Simulation summary

| Compound | Space group | System | experiment | Functional | Remark | Result |
|---|---|---|---|---|---|---|
| tetragonal Ir4Ni5 | I4/mmm | - | - | r2SCAN | - | D(EF) with spin-orbit interaction 1.27 per eV per atom; cohesive energy with SOC 5.33 eV per atom |
| orthorhombic Au3SiY2 | Pmm2 | +0.5% equibiaxial strain in (100) | - | PBEsol | - | V/N 20.4 Å³/atom |
| orthorhombic GePbPt10 | Pmmm | lattice fixed to that of Pt10SnPb | - | PBEsol | - | compression modulus 208 GPa |
| orthorhombic ClGaO | Pmmn | - | - | r²SCAN+rVV10 | - | me* along a 0.32 m_e; electron effective mass along the b axis 0.38 m_e; electron m* (∥ c) 0.44 m_e |
| orthorhombic OSe2SiSr | P212121 | - | - | r2SCAN | - | V/N 23.7 Å³/atom |
| LuNi2B2C | I4/mmm | - | C33 306.8 GPa (77 K, ultrasonic phase method), C44 59.7 GPa (77 K, ultrasonic phase method), C66 157.1 GPa (77 K, ultrasonic phase method) | r2SCAN | - | stiffness matrix element C33 337 GPa; stiffness matrix element C44 61.8 GPa; stiffness matrix element C66 156 GPa |
| ZnMoF6 | C2/m | - | - | HSE06 | - | computed E_gap 2.28 eV |
| Sc8CAs3Te4 | R-3m | - | - | r2SCAN | - | compression modulus 84 GPa |
| trigonal BaMg2P2 | P-3m1 | - | - | r²SCAN+rVV10 | - | energy above the convex hull 0.0 meV atom⁻¹; cohesive energy 3.72 eV per atom; D_calc 3.31 g/cc |
| orthorhombic RhRu6Ta5 | Immm | - | - | r2SCAN | - | Fermi-level DOS projected onto Ta 5d orbitals (per eV per Ta atom) 0.38; Fermi-level DOS projected onto Ru 4d orbitals (per eV per Ru atom) 0.43; Fermi-level DOS projected onto Rh 4d orbitals (per eV per Rh atom) 0.74 |
| tetragonal CuPtY2 | P4/mmm | - | - | PBEsol | - | electronic DOS in a window of about ±0.2 eV centered on the Fermi energy 0.648 states/eV per atom; avg. Fermi velocity vF 5.780 10⁵ m/s; GH 38.92 GPa; Young's modulus (Voigt–Reuss–Hill average) 103.5 GPa; stiffness matrix element C11 153.4 GPa; stiffness matrix element C12 70.05 GPa |
| Ca3Cu2Zn2As4 | P-3m1 | C on As's site, site 2d at 1/3 2/3 0.39 | - | r²SCAN with HSE06 band edges | - | (0/-) level relative to the valence band maximum 0.01 eV; (0/-) level's depth below the conduction band minimum 0.66 eV |
| Heusler Pd2HfSn | Fm-3m | - | - | r2SCAN | - | formation enthalpy -0.71 eV per atom |
| monoclinic CoTe5Ti2 | C2/m | - | - | r²SCAN+rVV10 | - | formation enthalpy -0.64 eV per atom |
| Ho5Au2Sb | I4/mcm | - | - | r2SCAN | - | nearest-neighbour bond length d(Ho–Au) 2.97 Å; nearest-neighbour bond length d(Ho–Sb) 3.22 Å |
| monoclinic Hg5I2 | C2/m | - | - | r²SCAN+rVV10 | - | elastic stiffness C46 0.4 GPa |
| tetragonal Pd4Y | I4/m | - | - | r2SCAN | - | elastic stiffness C16 -24.0 GPa |
| cubic CuPt7 | Fm-3m | pressure: 2.5 GPa | CuPt7 (kitagohaite, Ca7Ge type, Fm-3m) at ambient pressure: a = 7.789 Å (powder XRD), density 19.958 g/cm³ (calculated from X-ray cell) | r2SCAN | - | a-axis lattice constant 7.788 Å; D_calc 20.09 g/cc; average nearest-neighbor distance 2.754 Å; minimum first-shell coordination distance d_min of Cu 2.754 Å; longest Cu bond length in the first coordination shell 2.754 Å; relative change in volume ΔV/V0 -0.930 % |
| monoclinic As2OSe2 | C2/m | - | - | LDA | - | lowest zone-center optical phonon frequency (negative if imaginary) -87.13 cm-1 |
| monoclinic HgSe2Te | C2/m | - | - | AFQMC | - | cohesive energy 2.166 eV per atom |
| orthorhombic B4CoGd | Pbam | - | - | r2SCAN | - | average net Bader charge per Gd atom 1.65 e; average net Bader charge per Co atom 0.33 e; average net Bader charge per B atom -0.49 e |
| rhombohedral BiCa2O6Os | R-3 | (0001)-plane biaxial strain: -3%, cell clamped out of plane | - | PBEsol | - | power reflection coefficient at 589 nm 20.02 %; index of refraction at 589 nm 2.474; imaginary part of the refractive index at 589 nm 0.553; index of refraction at 193 nm 1.967; imaginary part of the refractive index at 193 nm 1.244 |
| tetragonal GdIn (110) surface | P4/mmm | - | - | r2SCAN | - | surface energy per unit area 0.94 J m⁻² |
| hexagonal CeGa2 | P6/mmm | - | saturation moment per atom 0.4667 μB | r2SCAN | - | saturation magnetization 0.18 T |
| monoclinic LaSb3Te6 | P21/m | Vac(La), optimal growth conditions for forming the defect | - | r²SCAN+rVV10 with HSE06 band edges | - | defect formation energy at the valence band maximum (q = +1) 1.44 eV; defect formation energy at the valence band maximum (q = 0) 1.23 eV; defect formation energy at the valence band maximum (q = -1) 1.24 eV; defect formation energy at the valence band maximum (q = -3) 1.58 eV |
| tetragonal Cu2MgSiTe4 | I-42m | - | - | HSE06 with spin–orbit coupling | - | intrinsic conductivity normalised by the relaxation time τ at 900 K 0.0013 ×10¹⁸ per Ω m s |
| arsenopyrite-type CoSb2 | - | - | density 8.34 g/cm³ (300 K) | r²SCAN+rVV10 | - | D_calc 8.44 g/cc; cohesive energy 3.64 eV per atom; DOS at the Fermi level 0.104 per eV per atom |
| orthorhombic Ge3Mg3Ni2 | Cmcm | - | - | r2SCAN | - | interband ε2 at 3 eV 17; interband ε2 at 5 eV 8.1 |
| rhombohedral CrO24P6Sn2Ti3 | R3 | - | - | r²SCAN+U | - | Cr 3d orbital occupancy per atom 4.0; centre of gravity of the occupied Cr 3d states with respect to the top of the valence band -4.31 eV; Ti 3d orbital occupancy per atom 1.9; centre of gravity of the occupied Ti 3d states with respect to the top of the valence band -5.83 eV; Sn 5s orbital occupancy per atom 1.8; centre of gravity of the occupied Sn 5s states with respect to the top of the valence band -5.46 eV |
| monoclinic Ca2GaIr2Zn3 | Cm | - | - | r2SCAN | - | density of states at the Fermi energy 0.36 per eV per atom |
| Tc7Ni | P-6m2 | spin-orbit: if heavy | - | isotropic Eliashberg theory in r²SCAN | - | superconducting critical temperature Tc from the isotropic Eliashberg equations 12.6 K |
| tetragonal AgBa2CuF2Te2 | P-4m2 | - | - | r2SCAN | without LO-TO splitting | top zone-centre optical mode 245 cm-1 |